First-principles data

FeGeAs2 (I-42d), double counting: fixed, kelvin: 600
functional: PBEsol+DMFT at 600 K with a fixed double counting, paramagnetic
Eg (DMFT, paramagnetic): 0.0 eV
max. long-lived local moment mz (DMFT, PM phase): 2.5 Bohr magnetons
largest instantaneous local magnetic moment along one axis from DMFT: 2.74 Bohr magnetons

MgHgIn2 (I4/mmm)
functional: r2SCAN
mean atomic volume: 23.5 A^3/atom

rhombohedral elemental bismuth
functional: PBE
mean atomic volume: 36.7 A^3/atom
experimental value: volume 35.07 Å³/atom (78 K, diffraction)

zinc-blende aluminium arsenide, under uniaxial strain of +1.6% in the [001] direction
functional: GFN1-xTB (tight binding)
ΔE vs. the undeformed cell: 0.814 meV atom⁻¹
σ (uniaxial, tension positive): 0.793 GPa

Ca2Cu2I (P-6m2)
functional: PBE
density ρ: 4.20 g cm⁻³
E_hull (compound itself excluded from the hull): 7 meV atom⁻¹
cohesive energy: 3.03 eV atom⁻¹
total density of states (TDOS) at EF: 0.45 per eV per atom

BeGeF4 (P-1)
functional: r2SCAN+rVV10
density ρ: 3.41 g cm⁻³
cohesive energy: 4.75 eV atom⁻¹

Lu3Al (Pm-3m)
functional: anisotropic Eliashberg theory in PBEsol
superconducting transition temperature from anisotropic Eliashberg theory: 0.3 K

GaAlP2 (P-4m2), under uniaxial strain of -0.8% in the [100] direction
functional: PBE
static relative permittivity: 11.6